Simulation summary

Formula; Space group; Case; Method; Remark; Calculated bandgap [eV]; experimental value
PtAuTiMg; F-43m; -; HISS; -; 0.00; -
In2Ga3As3Sb2; R3m; on the lattice of In2Ga3P3Sb2; PBEsol; -; 0.00; -
Zr2CaS4; Cmcm; -; HSE06; -; 0.00; -
SnZnAsP; I212121; -; HSE06 with spin-orbit coupling; -; 1.07; -
Rb2TlI3; Immm; +0.75% biaxial strain in the (001) plane; HSE06; -; 4.19; -
Ti2ZrH4; Fd-3m; -; r2SCAN; -; 0.00; -
CaLa2S4; I-42d; -; r2SCAN+rVV10; -; 2.47; CaLa2S4 (Th3P4 type, I-43d): band gap 2.7 eV (powder)
tetradymite-type Bi2Te2Se; R-3m; -; rev-vdW-DF2; -; 0.13; band gap 0.3 eV (n-type)
V11S20; C2/m; -; r2SCAN; -; 0.00; -
NaK5Br6; C2/m; -; HSE06; -; 5.59; -
Ti3ZnNa2O8; R3m; -; HSE06; -; 4.25; -
Sn4Pt; Ccce; -; rSCAN; -; 0.00; band gap 0 eV (orthorhombic Sn4Pt type, metallic, no gap)
Ir5MnSc6; Cmmm; -; r2SCAN; -; 0.00; -
spinel LiTi2O4; Fd-3m; -; optB86b-vdW; -; 0.00; -
ScPSe3S; P-1; -; HSE06; -; 1.85; -
spinel magnesium indium selenide; -; -; r2SCAN0; -; 2.90; -
MnLiFrSe2; I-4m2; -; HSE06; -; 3.12; -
Mg2CaAsP; P2/c; start: r²SCAN; GW (G₀W₀@r2SCAN); -; 2.54; -
Ca2GeS4; P21; -; HSE06; -; 3.53; -
BaNiO3; P63cm; -; HSE06; -; 3.39; -
Hf2Fe3Ru; P63/mmc; -; HSE06; -; 0.00; -
scheelite-type yttrium vanadate; -; biaxial ε∥ = -2%, (100) plane; AM05; -; 2.75; unstrained YVO4 (I41/amd): band gap 3.8 eV
Co2LaSb2; Fmmm; -; HSE06; doubtful: it relaxed to a cell whose proportions differ from the given one's by over 8%; 0.00; -
MnGa(BO3)2; P-1; -; r2SCAN+U; -; 1.63; -